When rhombohedral ScAu₄Zn₂Al (R3̄m) is calculated with r2SCAN meta-GGA, the elastic tensor component C11 is 190 GPa, the elastic tensor component C12 is 108 GPa, the elastic tensor component C13 is 98.5 GPa, the elastic tensor component C33 is 116 GPa, the elastic tensor component C44 is 21.3 GPa and the elastic tensor component C14 is -8.6 GPa.
When monoclinic AgBiF₅ (C2/c) is calculated with r2SCAN meta-GGA, the n(F 2p) per atom summed over filled states is 5.6 and the band center ε_2p − E_VBM of occupied F states is -3.54 eV.
We ran optB88-vdW on a neutral La vacancy in hexagonal LaPtSb (P6₃mc) (24-atom simulation cell) and found that its mean density of states in a window of roughly ±0.4 eV centred on EF is 0.506 states/eV per atom.
We ran r²SCAN+rVV10 on BaSrMgP2 (Cmc21) and found that its volume is 28 Å3/atom.
We ran r2SCAN meta-GGA on tetragonal Ca₂Cu₄GeSi₃ (P4̄m2) and found that its worst-axis resistivity scaling figure of merit ρ0 × λ is 15.2 ×10⁻¹⁶ Ω m².
We ran r2SCAN meta-GGA on tetragonal Zr₅MnFe₄ (P4/mmm) and found that its B0 is 110 GPa.
We ran r2SCAN meta-GGA on Pt2AgAu3 (Amm2) and found that its B0 is 176 GPa.
We ran r²SCAN+rVV10 on tetragonal CsLiCdTe₂ (I4̄m2) and found that its B0 is 22 GPa.
When URhAl (P-62m) is calculated with r2SCAN meta-GGA, the total magnetic moment per atom is 0.0 μB per atom. Experimentally, URhAl (P-62m) has a saturation moment per atom of 0.35 μB (single crystal, 2 K, SQUID magnetometry).
When cubic Mg₂Ag₆B (Fm3̄m) is calculated with HSE06 hybrid DFT, the volume is 17 Å3/atom.
When tetragonal Ag₂TeF₆ (P4₂/mnm) is calculated with r2SCAN meta-GGA, the n(F 2p) per atom summed over filled states is 5.6 and the band center ε_2p − E_VBM of occupied F states is -4.82 eV.
When Po-site Sb (site 2 of 2) in hexagonal Cs₃PoSe (P6̄) (1 out of 6) is calculated with HSE06 hybrid DFT, the substitutional energy is 2.3 eV.
When monoclinic Pb₅HgSe₆ (C2/m) ((001) biaxial strain, ε = +1.5%) is calculated with PET-OMAD-S (machine-learned potential), the volume is 28 Å3/atom.
When hexagonal LaPt₂In (P6₃/mmc) is calculated with r2SCAN meta-GGA, the interband part of Im ε(ω) at a photon energy of 0.5 eV is 91, the interband part of Im ε(ω) at a photon energy of 0.75 eV is 47, the interband part of Im ε(ω) at a photon energy of 1 eV is 26, the interband part of Im ε(ω) at a photon energy of 1.25 eV is 23, the interband part of Im ε(ω) at a photon energy of 1.5 eV is 16 and the interband part of Im ε(ω) at a photon energy of 2 eV is 10.
We ran HSE06 hybrid DFT on the (111) facet of cubic Ti₃In (Pm3̄m) (9.5 Å thick film) and found that its calculated electronic band gap is 0.0 eV.
When orthorhombic NbWB₂ (Pmc2₁) is calculated with r2SCAN meta-GGA, the worst-axis resistivity scaling figure of merit ρ0 × λ is 11.2 ×10⁻¹⁶ Ω m².
We ran r2SCAN meta-GGA on rhombohedral Hf₂V₃Ga (R3̄m) and found that its average volume of hafnium atoms by Bader partitioning is 17.0 Å^3, its average volume of vanadium atoms by Bader partitioning is 15.7 Å^3 and its average volume of gallium atoms by Bader partitioning is 19.7 Å^3.
We ran r²SCAN+rVV10 on orthorhombic C₄H₁₀O₂SSn (Pnma) and found that its energy separation ΔE to the next valence band is 0.00 eV.
We ran PET-OMat-S (machine-learned potential) on tetragonal Ti₄NiAu (P4/mmm) and found that its lowest ω_opt(Γ) (< 0 if imaginary) is 80.62 1/cm.
When Ti2V2Al (C2/m) is calculated with r2SCAN meta-GGA, the N(EF) is 0.55 per eV per atom.
We ran r²SCAN+rVV10 with HSE06 band edges on Rh(111) on top of cubic perovskite-structured KMgF₃(110) and found that its electron barrier height is 3.81 eV.
When NaRaP (Pnma) is calculated with r2SCAN meta-GGA, the theoretical density is 5.14 g/cc, the energy relative to competing phases is -59 meV per atom and the cohesive energy is 2.85 eV per atom.
When rhombohedral ScGaTe₂ (R3̄m) is calculated with r²SCAN+rVV10, the E_form is -0.9 eV per atom.
We ran HSE06 hybrid DFT on monoclinic MoW₃O₁₂ (Pm) ((001) biaxial strain, ε = -0.8%) (remark: doubtful: two programs disagree under PBEsol) and found that its maximum distance from W to its first-shell neighbors is 2.178 Å.